Benchmark for UBiTe (P4/nmm)

Lattice constant a
- calculated, DFT (PBEsol): 4.348 Å
- measured: 4.434 Å (ZrSiS type)

Net moment
- calculated, PBEsol+D4: 0.894 μB/atom
- calculated, r2SCAN+rVV10: 0.967 μB/atom
- calculated, mBEEF: 0.93 μB/atom
- calculated, DFT (r2SCAN): 0.936 μB/atom
- calculated, PBEsol+SOC: 0.736 μB/atom
- calculated, AM05: 0.891 μB/atom
- calculated, DFT (PBEsol): 0.891 μB/atom
- calculated, rVV10: 0.918 μB/atom
- calculated, TM: 0.904 μB/atom
- calculated, vdW-DF2: 0.908 μB/atom
- calculated, DFT (LDA): 0.858 μB/atom
- calculated, HISS: 0.956 μB/atom
- calculated, hybrid DFT (HSE06): 0.957 μB/atom
- calculated, WC: 0.887 μB/atom
- measured: 0.7333 μB (saturation moment per atom, single crystal, along c, 2 K, VSM magnetisation against field)

Lattice constant c
- calculated, DFT (PBEsol): 8.918 Å
- measured: 9.157 Å (ZrSiS type)